Computed values

[HSE12] lanthanum nickel silicide (LaNi₂Si) in Pmmn, no. 59: volume = 17.3 Å³ per atom [experimental value: LaNi2Si (R-3m): volume = 17.63 Å³/atom (293 K, diffraction)]
[r2SCAN] intermetallic CaAu₈Ga₄ in I4/mmm, no. 139: quadrupole coupling size (Ga) = 15.2 MHz, highest NQR line (Ga) = 7.71 MHz
[r2SCAN] barium lanthanum aluminum oxide (BaLaAlO₄) in P2₁2₁2₁, no. 19: mean linear thermal expansion (1000 K) = 12.1 ppm/K
[r2SCAN] Pd6GeSb in P4/mmm: shear modulus = 50.4 GPa, Young's modulus = 137 GPa, Poisson ratio = 0.36, density = 11.1 g/cm³, hydrostatic bulk modulus = 167 GPa, universal anisotropy index = 0.18
[PBEsol] AgCuHgS₄Sn in I-4, no. 82: energy of formation = -0.30 eV per atom
[r2SCAN] As₂PdS₃Sc₆ in C2/m, no. 12: mean Bader basin volume (Sc) = 10.9 Å³, mean Bader basin volume (Pd) = 28.5 Å³, mean Bader basin volume (As) = 28.8 Å³, mean Bader basin volume (S) = 25.5 Å³
[PBEsol+DMFT] B2 PtTi: largest lasting moment of a d shell in the paramagnet = 0.256 μB, largest instantaneous moment of a d shell = 1.609 μB, mass enhancement of the quasiparticles = 1.200
[r2SCAN] triclinic NbO₃Rb: electrons per atom (filled shells, Rb 4p) = 6.0, band centre from the valence band top (filled shells, Rb 4p) = -8.84 eV, electrons per atom (filled shells, Nb 4d) = 2.6, band centre from the valence band top (filled shells, Nb 4d) = -3.01 eV, electrons per atom (filled shells, O 2p) = 4.9, band centre from the valence band top (filled shells, O 2p) = -1.71 eV
[HSE06] scheelite-type BaMoO₄ in I4₁/a, no. 88: calculated least direct gap = 5.58 eV, calculated band gap with spin-orbit coupling = 5.57 eV [experimental value: optical gap = 4.3 eV (scheelite, powder, solid-state synthesis at 900 C, crystallite size 154 nm, UV-Vis absorption)]
[r²SCAN+rVV10 with HSE06 band edges] barium scandium telluride (BaSc₂Te₄) in Pnma, no. 62, N_Te, 4c position, (x, y, z) = (0.09, 0.25, 0.57), growth chemical potentials minimizing the defect's E_form: formation energy with Fermi level at valence band top (charge 0) = 2.13 eV, formation energy with Fermi level at valence band top (charge -1) = 2.15 eV
[r²SCAN+U and HSE06] magnesium nickel oxide (Mg₃₁NiO₃₂) in Pm-3m, no. 221: strongest infrared line = 400 cm-1, strongest infrared line's intensity = 35855 km/mol, total infrared intensity = 37920 km/mol, highest polar longitudinal frequency = 718 cm-1
[HSE06] intermetallic TiNi₄Au in F-43m, no. 216, neutral V_Ni, simulation box of 24 atoms: density of states within about 0.4 eV of the Fermi level = 0.486 states/eV per atom
[r2SCAN] O₂SSc₂ in P-3m1, no. 164 (remark: without LO-TO splitting): top optical phonon = 522 cm⁻¹
[r2SCAN] Ge₂MgO₆Zn in C2/c, no. 15: isochoric specific heat at 298 K = 0.548 J/(g K)
[r2SCAN] Sn in P63/mmc: states at Fermi level with spin-orbit coupling = 0.53 per eV per atom
[r²SCAN+rVV10] stannite-type Cu₂SiTe₄Zn (101) surface, outermost layer half a plane of Zn, subsurface Te: tensile surface stress averaged over directions = -0.2 N/m